Simulation summary

YPdAg4 (R3m, no. 160) / PBEsol / volume per atom 18.3 Å³/atom
BaSi2 (P6/mmm, no. 191), uniaxially strained by -1% along [11-20] / LDA / volume per atom 23.8 Å³/atom [lab value: unstrained BaSi2 (P6/mmm): volume 26.87 Å³/atom (diffraction)]
Ta3N (Fddd, no. 70) / r2SCAN / volume per atom 14.7 Å³/atom
Mn4ZnGaN2 (P-6m2, no. 187) / r2SCAN+rVV10 / volume per atom 11.2 Å³/atom
α-SrBr2 / r2SCAN / volume per atom 32.6 Å³/atom [lab value: volume 32.22 Å³/atom (diffraction)]
Xe (P6_3/mmc, no. 194) / r2SCAN+D3(BJ) / volume per atom 61.1 Å³/atom
hibonite (CaAl12O19) / r2SCAN+rVV10 / volume per atom 9.1 Å³/atom
Sc2Zn5Sn (Cmcm, no. 63) / r2SCAN / volume per atom 17.8 Å³/atom
Na2ThPuF8 (I-4m2, no. 119) / r2SCAN+U / volume per atom 14.9 Å³/atom
OF2 (Pnma, no. 62), external pressure of 8 GPa / r2SCAN+D3(BJ) (remark: doubtful) / volume per atom 10.0 Å³/atom
Al4V2O9 (P-3c1) / r2SCAN+U / volume per atom 9.1 Å³/atom
TiV2Mo (Fm-3m, no. 225) / optB88-vdW / volume per atom 14.6 Å³/atom
Ca2ScBiO6 (R-3, no. 148) / MACE-MPA-0+D3(BJ) (machine-learned potential) / volume per atom 13.4 Å³/atom
Pt2ZnGe2 (P-3m1) / HSE06 / volume per atom 16.8 Å³/atom
Ba3MgZn5Sb6 (P31m, no. 157) / PET-OMat-S (machine-learned potential) / volume per atom 30.5 Å³/atom
LaCu5In7 (Imm2, no. 44) / r2SCAN / volume per atom 19.1 Å³/atom
inverse spinel NiFe2O4 (Imma, no. 74) / r2SCAN+U / volume per atom 10.4 Å³/atom
ordered Hf0.5Zr0.5Se2 (C2/m, no. 12) / r2SCAN+rVV10 / volume per atom 25.4 Å³/atom
CsSrInI6 (P312, no. 149) / PET-MAD-S 1.6 (machine-learned potential) / volume per atom 53.1 Å³/atom
Cu9InSn2 (P4/mmm) / PET-OMat-S (machine-learned potential) / volume per atom 14.4 Å³/atom
CsCe12O24 (R-3, no. 148) / r2SCAN / volume per atom 14.7 Å³/atom
NaAgPtF6 (P-31c, no. 163) / r2SCAN / volume per atom 14.7 Å³/atom
IrTe3 (Pnnm, no. 58) / r2SCAN+rVV10 / volume per atom 25.8 Å³/atom
ordered Cs0.5Na0.5MgSb0.5As0.5 (Imm2, no. 44) / PBEsol / volume per atom 31.0 Å³/atom
MgZnIn14 (P4/mmm) / r2SCAN / volume per atom 25.1 Å³/atom
IrW3O8 (Immm, no. 71) / r2SCAN / volume per atom 11.2 Å³/atom
DyCoAl2 (Cmcm, no. 63) / MACE-MPA-0 (machine-learned potential) / volume per atom 17.5 Å³/atom
BaGa2MoS6 (P2_1, no. 4) / r2SCAN / volume per atom 25.2 Å³/atom
coesite (SiO2) (C2/c) / r2SCAN / volume per atom 11.5 Å³/atom [lab value: volume 11.39 Å³/atom (diffraction)]
Cu3Au-type HfRh3 / HSE06 / volume per atom 14.9 Å³/atom [lab value: volume 14.96 Å³/atom (diffraction)]
Ag2HgSnBr6 (R3, no. 146) / r2SCAN+rVV10 / volume per atom 29.0 Å³/atom
Mg2Zr2Mn (I4/mmm), -2% uniaxial strain along [110] / r2SCAN / volume per atom 20.3 Å³/atom